We ran r²SCAN+rVV10 on BaP (Pbca, #61) and found that its formation enthalpy is -1.23 eV atom⁻¹.
When YHSe (P-6m2, #187) is calculated with DFT (r2SCAN), the formation enthalpy is -1.66 eV atom⁻¹.
When Mo2Ir3B5 (Imm2, #44) is calculated with DFT (r2SCAN), the formation enthalpy is -0.40 eV atom⁻¹.
When C6H20N6O8Pt (P-1, #2) is calculated with r²SCAN+rVV10, the formation enthalpy is -0.33 eV atom⁻¹.
In the lab, MgPt3 (Pm-3m) shows a formation enthalpy of -178 kJ/mol, or -0.4612 eV/atom (powder, 298 K, solution calorimetry in tin). When MgPt3 (Pm-3m) is calculated with r²SCAN+SOC, the formation enthalpy is -0.59 eV atom⁻¹.
When ZrRuCuZn (Pmmm) is calculated with rev-vdW-DF2, the formation enthalpy is -0.23 eV atom⁻¹.
We ran r²SCAN+rVV10 on AuInHfO5 (P2_1, #4) and found that its formation enthalpy is -2.08 eV atom⁻¹.
We ran SevenNet-0 (machine-learned potential) on ZnGa2GeO6 (P-6m2) (remark: doubtful: it includes the strain energy of another functional's geometry) and found that its formation enthalpy is -1.52 eV atom⁻¹.
We ran DFT (r2SCAN) on LiCo4Mn5Si10N20 (I-4, #82) and found that its formation enthalpy is -0.91 eV atom⁻¹.
When AgBi2SbO6 (R3, #146) is calculated with DFT (r2SCAN), the formation enthalpy is -1.19 eV atom⁻¹.
We ran DFT (r2SCAN) on Ca3Pd4Sb2 (C2/m) and found that its formation enthalpy is -0.86 eV atom⁻¹.
We ran RPA@r²SCAN on β-V2H (C2/m, #12) and found that its formation enthalpy is -0.13 eV atom⁻¹.
When Nb3V(PO4)6 (P1, #1) is calculated with r²SCAN+U, the formation enthalpy is -2.70 eV atom⁻¹.
We ran DFT (r2SCAN) on a randomly mixed alloy of ZrSiS1−xSex (x = 0.75) (P4/nmm, #129) and found that its formation enthalpy is -1.24 eV atom⁻¹.
When BaTeO3 (P2_1/m, #11) is calculated with r²SCAN+rVV10, the formation enthalpy is -2.15 eV atom⁻¹.
We ran hybrid DFT (HSE06) on Ca2ZnGe (Fm-3m, #225) and found that its formation enthalpy is -0.44 eV atom⁻¹.
We ran DFT-PBEsol on Mg2ZrCu (I4/mmm, #139) and found that its formation enthalpy is -0.07 eV atom⁻¹.
We ran r²SCAN+rVV10 on C16H28Cl2F6P2Pd (P-1, #2) and found that its formation enthalpy is -0.40 eV atom⁻¹.
We ran r²SCAN+rVV10 on Fr2CoCrS4 (Fddd) and found that its formation enthalpy is -1.03 eV atom⁻¹.
We ran PET-OMat-S (machine-learned potential) on Ti3VC2P2 (P-6m2, #187) (P-6m2 chemical order, 20% hetero-pairs) and found that its formation enthalpy is -0.97 eV atom⁻¹.
When ScSn2 (I41/amd) is calculated with DFT (r2SCAN), the formation enthalpy is -0.47 eV atom⁻¹.
We ran r²SCAN+rVV10 on K2NaGaSb2 (Ibam) and found that its formation enthalpy is -0.56 eV atom⁻¹.
We ran DFT (r2SCAN) on SrCaPdAu (Amm2, #38) and found that its formation enthalpy is -0.75 eV atom⁻¹.
When Ba4PdAg (C2/c, #15) is calculated with r²SCAN+rVV10, the formation enthalpy is -0.24 eV atom⁻¹.
When Cu2MnIn (Fm-3m, #225) is calculated with MACE-MPA-0 (a learned potential that was trained on PBE), at its own relaxed structure and not DFT's, the formation enthalpy is 0.07 eV atom⁻¹.
When MnNi4Ge (C2/m, #12) is calculated with DFT (r2SCAN), the formation enthalpy is -0.20 eV atom⁻¹.
When Cu5GaSi (Cmcm, #63) is calculated with DFT (r2SCAN), the formation enthalpy is -0.02 eV atom⁻¹.
When Mg8PdBi2 (C2/m, #12) is calculated with DFT (r2SCAN), the formation enthalpy is -0.20 eV atom⁻¹.
When PbSnS2 (P2_1/c, #14) is calculated with HSE06+D3, the formation enthalpy is -0.56 eV atom⁻¹.
We ran DFT (r2SCAN) on SrAg2RuF8 (P2/m, #10) and found that its formation enthalpy is -2.27 eV atom⁻¹.
When a randomly mixed alloy of LuNixMn1−xO3 (x = 0.75) (Pnma, #62) is calculated with r²SCAN+U, the formation enthalpy is -2.65 eV atom⁻¹.
We ran r²SCAN+rVV10 on Sn4SbAsSe2 (P2/m, #10) and found that its formation enthalpy is -0.18 eV atom⁻¹.